Li2CaAs2 (I4/mmm) was studied in DFT-r2SCAN, where its heat of formation equals -0.94 eV atom⁻¹. CaIn4Pb4 (I4/mmm) was studied in DFT-r2SCAN, where its heat of formation equals -0.12 eV atom⁻¹. Within r2SCAN+rVV10, Cs2ZrTe2S (Cmc21) is found to have a heat of formation of -1.40 eV atom⁻¹. In experiments on HfB (phase not stated), the formation enthalpy is -47 kcal/mol (298 K). Within DFT-PBE, hafnium monoboride (HfB) (Pbam) is found to have a heat of formation of -0.73 eV atom⁻¹. Within DFT-PBE, LaNiPt4 (P-6m2) is found to have a heat of formation of -0.70 eV atom⁻¹. Within DFT-r2SCAN, YHf2NbO8 (P1) is found to have a heat of formation of -3.57 eV atom⁻¹. Within HSE06+D3, NaBiO2 (Cc) is found to have a heat of formation of -1.37 eV atom⁻¹. TaNbSb4 (P2/m) (1/1 superlattice) was studied in DFT-PBEsol, where its heat of formation equals -0.26 eV atom⁻¹. When LiBr (NaCl type, Fm-3m) is measured, the formation enthalpy is -83.9 kcal/mol (298 K). zincblende lithium bromide was studied in r2SCAN+rVV10, where its heat of formation equals -1.72 eV atom⁻¹. Within DFT-r2SCAN, TiNb2 (Cmcm) is found to have a heat of formation of 0.04 eV atom⁻¹. SiP2OF2 (P1) was studied in r2SCAN+rVV10, where its heat of formation equals -2.17 eV atom⁻¹. MnPt4 (I4/m) was studied in DFT-r2SCAN, where its heat of formation equals -0.35 eV atom⁻¹. Within r2SCAN+rVV10, Cs2SrHgSb2 (Pmc21) is found to have a heat of formation of -0.72 eV atom⁻¹. Within DFT-r2SCAN, Rb2BiAuO4 (P-1) is found to have a heat of formation of -1.16 eV atom⁻¹. Li2PbSn2 (Cmmm) was studied in DFT-r2SCAN, where its heat of formation equals -0.21 eV atom⁻¹. lutetium orthoniobate (LuNbO4) (Cmcm) was studied in DFT-PBE, where its heat of formation equals -3.02 eV atom⁻¹. CsAg3S2 (R-3m) was studied in DFT-r2SCAN, where its heat of formation equals -0.50 eV atom⁻¹. MnFeNi2 (I4/mmm) was studied in DFT-PBEsol (remark: doubtful: it includes the strain energy of another functional's geometry), where its heat of formation equals 0.04 eV atom⁻¹. Within DFT-PBEsol, HfMoTi2N4 (I-4m2) is found to have a heat of formation of -1.49 eV atom⁻¹. Within r2SCAN+rVV10, BiSbSe2S (R3m) is found to have a heat of formation of -0.36 eV atom⁻¹. Within r2SCAN+rVV10, Ag2TeBr6 (R-3) is found to have a heat of formation of -0.41 eV atom⁻¹. Within DFT-PBE, Ba3SnN (P4/mmm) is found to have a heat of formation of -0.52 eV atom⁻¹. TlHgF2 (P-1) was studied in r2SCAN+rVV10, where its heat of formation equals -1.60 eV atom⁻¹. When LiMnO2 (Pmmn) is measured, the formation enthalpy is -839.4 kJ/mol (powder, 300 K). lithium manganese dioxide (LiMnO2) (P21) was studied in r2SCAN+U+rVV10, where its heat of formation equals -2.12 eV atom⁻¹.